- rhombohedral Ba2N (space group R-3m, #166), at a pressure of 1 GPa: DFT (r2SCAN) ΔV/V_0 -4.492 %
- wurtzite CdS, strained +2.25% in shear between [0001] and [1-100]: DFT-PBEsol direction-averaged hole mass m_h (harmonic mean) 0.327 m_0, elastic strain energy 0.586 meV atom⁻¹, σ_shear 0.339 GPa [measured: unstrained CdS (wurtzite, P63mc): hole mass 0.8 m_e]
- rhombohedral SrCaNCl (space group R-3m, #166): r2SCAN+rVV10 theoretical density 3.57 g/cm3, formation energy with respect to competing phases 17 meV atom⁻¹, E_coh 4.37 eV per atom
- tetragonal Sr2Bi2IBr (space group P4mm, #99): DFT (r2SCAN) spectral width of the transparent region above the lowest plasmon frequency 0.00 eV, energy width of the hyperbolic regime 2.19 eV, chroma in the L*a*b* color space 45, CIE L* 80, a* (CIE 1976 L*a*b*) -3, yellowness (b*) 45
- Cl2O3 (space group P212121): r2SCAN+D4 heat of formation 0.13 eV per atom
- NiAs-type PtSn (space group P63/mmc, #194): LAK atomic volume 21.1 Å3/atom [measured: volume 19.78 Å³/atom (diffraction)]
- La2MnPdO6 (space group R-3): DFT (r2SCAN) conduction-band effective mass 0.77 m_0
- cubic Sr4Bi3Te (space group Pm-3m, #221): DFT (r2SCAN) atomic volume 39.5 Å3/atom
- WMoSe2S2 (space group P3m1), Bi substituting for S (site 2 of 4), 1 in 12: r2SCAN+rVV10 (remark: doubtful: the moment doesn't fit the electron count, so bands are partly filled on this k-mesh) cell spin magnetic moment 0.874 Bohr magnetons, max. atomic spin moment m_s 0.128 Bohr magnetons
- trigonal MnTiI2Cl2 (space group P-3m1, #164): hybrid DFT (HSE06) computed minimum vertical gap between the valence and conduction bands 2.18 eV, theoretical density 3.69 g/cm3
- rhombohedral K5AuSb2 (space group R-3m, #166): r2SCAN+rVV10 atomic volume 35.8 Å3/atom
- vysotskite (PdS) (space group P42/m, #84): hybrid DFT (HSE06) computed minimum vertical gap between the valence and conduction bands 1.06 eV [measured: band gap 1.6 eV]
- hexagonal SrAgBi (space group P63/mmc, #194): r2SCAN+rVV10 theoretical density 7.58 g/cm3, formation energy with respect to competing phases -33 meV atom⁻¹, E_coh 3.27 eV per atom, density of states at the Fermi level 0.01 per eV per atom
- trigonal Pb3V4O13 (space group P3, #143), wavelength: 1064: crystal optics for second-harmonic generation (r2SCAN's bands, shifted to HSE06's gap) Δn(1064 nm) 0.054, minimum phase-matchable second-harmonic wavelength λ_SH 810 nm
- tetragonal Ba4CaO5 (space group I4, #79): hybrid DFT (HSE06) computed band-gap energy 3.60 eV
- triclinic WSeS (space group P-1, #2), Bi substitutional on Se (site 1 of 2), 1 out of 8: DFT-PBEsol (remark: doubtful: it includes the strain energy of another functional's geometry) energy of substitution 2.45 eV
- NaSnP (space group P63mc): DFT (r2SCAN) formation energy with respect to competing phases -45 meV atom⁻¹
- tetragonal MgF2 (space group I41/amd, #141): hybrid DFT (HSE06) computed minimum vertical gap between the valence and conduction bands 9.86 eV [measured: MgF2 (P42/mnm): band gap 12.4 eV (reflectance)]
- hcp Mg: DFT-PBEsol C33 69.80 GPa, C44 19.03 GPa, intraband plasma frequency ω_p (isotropic average) 7.754 eV, basal-plane Drude plasma energy ħω_p 7.550 eV, bare c-axis plasma frequency ω_p,c 8.147 eV, mean ρ_0 × λ over crystal directions 9.313 10⁻¹⁶ Ω m² [measured: C33 61.7 GPa (hcp, single crystal, 298 K), C44 16.7 GPa (hcp, single crystal, 298 K)]
- hexagonal ZnSe: DFT (r2SCAN) theoretical density 5.26 g/cm3, formation energy with respect to competing phases -523 meV atom⁻¹, E_coh 2.85 eV per atom [measured: density 5.26 g/cm³ (wurtzite, 300 K); ZnSe (zincblende, F-43m): cohesive energy 2.7 eV per atom]
- 1T-TiSe2, sheet, layer number N = 1: r2SCAN+D3(BJ) cleaving energy 0.42 J/m2
- rhombohedral InAlPAs (space group R3m, #160), (11-20) facet, 10.2 Å thick film: DFT (r2SCAN) computed band-gap energy 1.18 eV
- AuTe2Br (space group Cmcm): r2SCAN+rVV10 transport spin polarization (negative if minority spins dominate) 0.0 %, rms group velocity of electrons at the Fermi energy 5.26 10⁵ m/s, lowest plasma frequency ω_p along any direction 0.20 eV, ρλ product 143.6 10⁻¹⁶ Ω m², resistivity–mean free path product along the most favorable axis 88.0 10⁻¹⁶ Ω m², Drude plasma energy (maximum over directions) 1.95 eV
- VSbO4 (space group Cc): r2SCAN+rVV10 net magnetic moment μ 0.00 Bohr magnetons per atom